Computed values

Experimentally, Ga2O3 (β, C2/m) has a band gap of 4.8 eV (298 K). r2SCAN+rVV10 predicts that gallium(III) oxide in R-3m, rhombohedral has a calculated band gap of 1.44 eV.
HSE06 gives NaPuO(AsO₄) in C2/c, monoclinic a calculated band gap of 2.84 eV.
DD-r2SCANH with spin-orbit coupling gives ZrSnO₄ in Cmmm, orthorhombic a calculated band gap of 4.95 eV.
HSE06 predicts that Na3MnPu2Te6 in C2/m has a calculated band gap of 0.00 eV.
r2SCAN gives FrPtAtO6 in P312 a calculated band gap of 1.12 eV.
In experiments on TbO2 (Fm-3m), the optical gap is 2.0 eV (for charge transfer from O 2p to Tb 4f, at an unstated temperature, by diffuse reflectance). PBE0 gives fluorite terbium dioxide in Fm-3m, cubic (4f electrons not frozen in the core) a calculated band gap of 3.31 eV.
LAK gives Cs₂IrCl₂Br₄ in I4/mmm, tetragonal (remark: doubtful: the gap is so narrow that the bands may be crossed or inverted) a calculated band gap of 0.14 eV.
r2SCAN+U predicts that tricobalt tellurate in R3, rhombohedral has a calculated band gap of 1.88 eV.
HSE06 predicts that AgNiRuF₆ in P-31c, trigonal has a calculated band gap of 2.66 eV.
In experiments on unstrained Ta2O5 (orthorhombic), the band gap is 4.1 eV. PBEsol gives tantala in Pmmn, orthorhombic ((100) biaxial strain, ε_∥ = +1.6%, ε_⊥ = 0) a calculated band gap of 2.41 eV.
HSE06+D3 gives Li₂BiSbS₂Cl₄ in Amm2, orthorhombic a calculated band gap of 2.80 eV.
vdW-DF-C09 predicts that Sc₂Te in P-3m1, trigonal has a calculated band gap of 0.00 eV.
HSE06 predicts that Sr2ErPaBi4 in P2/m (remark: 4f levels left out) has a calculated band gap of 0.43 eV.
In experiments on TlPbI3 (Cmcm), the band gap is 2.3 eV (indirect). r2SCAN+D3 gives thallium lead iodide in Cmcm, orthorhombic a calculated band gap of 2.50 eV.
HSE06 gives Li6ZnGe2 in C2/m a calculated band gap of 0.00 eV.
HSE03 predicts that a Pd₂Al(001) slab in Pnma, orthorhombic (7.8-Å-thick slab) has a calculated band gap of 0.00 eV.